At the r²SCAN with HSE06's shift level, glassy Si$_{0.68}$Sr$_{0.32}$O$_{0.4}$N$_{0.85}$ (remark: a learned potential made the glass) shows a calculated E$_{Tauc}$ of 4.34 eV and an index of refraction (n) for 633 nm light of 1.905.

At the r²SCAN with HSE06 band edges level, a niobium substitutional on hafnium in CuScHfSe$_4$ (Imma, orthorhombic) shows a number of unpaired electrons (q = +1) of 0.00 and a number of unpaired electrons (q = 0) of 1.

According to r²SCAN+rVV10, Li$_2$PbPaBr$_8$ (P$\bar{1}$, triclinic) has a splitting between the top valence band and the next same-spin band of 1.65 eV and an absolute energy difference between the majority- and minority-spin VBMs of 1.63 eV.

According to HSE06, NiAs-type NbS (P63/mmc) (at 7.5 GPa) has an average volume per atom of 14.7 Å³ per atom. Experimentally, NbS (P63/mmc) at ambient pressure has a volume of 15.42 Å³/atom (diffraction).

At the r²SCAN+rVV10 level, glassy In$_2$O$_3$-doped ZnO (13 mol% In$_2$O$_3$) (remark: a learned potential made the glass) shows a mass density of 5.865 g/cm3, a Young's modulus of 86.281 GPa, an average coordination number of the cations of 4.346, an average nearest-neighbor bond length of 2.025 Å and a formation energy per atom of -1.575 eV per atom.

At the HSE06 level, BiNbO$_4$ (Cm, monoclinic) shows a calculated min. direct gap of 4.520 eV. Experimentally, BiNbO4 (P-1) has a band gap of 3.36 eV (powder, diffuse reflectance).

According to r²SCAN+U, Zn$_7$OsW$_8$O$_{32}$ (P2, monoclinic) has a ρ of 8.29 g/cm3 and a formation energy ΔE$_{cp}$ relative to the most competing phases of 43 meV per atom.

At the r²SCAN shifted to the HSE06 gap level, Na2Ca2(CO3)3 (Amm2) shows a refractive index along the a axis at 589 nm of 1.59, a n (E ∥ b, λ = 589 nm) of 1.62 and a n$_c$(589 nm) of 1.57. When Na2Ca2(CO3)3 (Amm2) is measured, the refractive index is 1.555 (shortite, at 589 nm, single listed index).

According to optB86b-vdW, Sn$_2$ClF$_5$ (P1, triclinic) has an exfoliation energy per unit area of 31.7 meV/Å².

At the PET-OMAD-S (machine-learned potential) level, Nb$_4$C$_2$SiSn (P$\bar{6}$m2, hexagonal) shows a frequency of the lowest Γ-point optical mode (negative values denote imaginary frequencies) of 85.06 cm^-1.

According to HISS, Ta$_5$V (P4/mmm, tetragonal) has a frequency of the lowest Γ-point optical mode (negative values denote imaginary frequencies) of 25.16 cm^-1.

According to PET-OMAD-S+D3(BJ) (machine-learned potential), BaSrCdAs$_2$ (Cmc2$_1$, orthorhombic) (remark: without LO-TO splitting) has a highest phonon wavenumber at q = 0 (without LO–TO splitting) of 187 cm^-1.